Computed values

Pb7SCl12 in R-3 by r2SCAN+rVV10 -> net magnetization 0.00 μB/atom
monoclinic FeCoC in P2/m, 1/1 superlattice by DFT (r2SCAN) -> net magnetization 0.65 μB/atom
LaCuNb2O7Cl in P4/mmm by PBEsol+SOC -> net magnetization 0.05 μB/atom
Ba4CoRe2O12 in R-3m by r2SCAN+U -> net magnetization 0.16 μB/atom; vs experiment: saturation moment per atom = 0.08421 μB (powder, 1.8 K, SQUID saturation magnetization)